First-principles data

| formula | space group | theory | remark | result | measured |
|---|---|---|---|---|---|
| WSb2O6 | P21 | r²SCAN | without LO-TO splitting | top optical phonon 981 cm-1 | WSb2O6 (P-1): highest zone-centre phonon 884 cm⁻¹ (nanostructure, 295 K, Raman) |
| AlCaNaCl6 | #149 | r2SCAN+rVV10 | - | mean electron mass 0.52 m_e | - |